Computed values

Calculations on ZnO in P63mc, hexagonal with hybrid DFT (HSE06) yield an ion-clamped dielectric constant of 3.81, a refraction index of 1.95, a birefringence magnitude of 0.012, a sub-bandgap reflectance of 0.104 and an electronic part of the polarisability (α_el) of 2.73 Å³ per formula unit. In experiments on ZnO (wurtzite, P63mc), the electronic permittivity is 3.75 and the refractive index is 2 (300 K). In experiments on ZnO (zincite, P63mc), the size of the birefringence is 0.016 (at 589 nm, natural crystal, 99.63% ZnO).
With DFT (r2SCAN), we obtain for a neutral C vacancy in Zr3SiC in Cmcm (C-rich) an E_form of 2.4 eV.
Calculations on Bi2GaRb2Cs in Ibam, orthorhombic with r2SCAN+rVV10 yield an occupation n_4p per Ga atom of 2.0, an occupation n_6s per Bi atom of 1.7, a DOS-weighted average of E − E_VBM over occupied Bi 6s states of -9.99 eV, an occupation n_6p per Bi atom of 4.1 and a DOS-weighted average of E − E_VBM over occupied Bi 6p states of -1.13 eV.
With hybrid DFT (HSE06), we obtain for SnSc4GeO4 in Cmmm, orthorhombic (remark: doubtful: it includes the strain energy of another functional's geometry) a ΔE_f of -2.6 eV per atom.
With the RPA on formation and cohesion (on r2SCAN's orbitals), we obtain for orthorhombic BaSi2 in Pnma a RPA formation energy of -0.41 eV per atom and an E_coh (RPA) of 3.99 eV per atom. In the lab, it shows a formation enthalpy of -140 kJ/mol (powder, Knudsen effusion vapour pressures).
With DFT (r2SCAN), we obtain for the (110) surface of CuIrHfSc in F-43m, cubic (6.8 Å film) an E_vac − E_F of 3.9 eV.
With r2SCAN+rVV10, we obtain for the (11-20) surface of CdMgTe2 in P3m1, trigonal (CdMgTe2-terminated, with CdMgTe2 beneath, from the bulk band edges) a surface IP of 5.7 eV.
With DFT (r2SCAN), we obtain for Ga5AgS8 in P-42m, tetragonal (remark: signs depend on the cell's orientation) a second-harmonic generation coefficient d14 of -13.1 pm/V.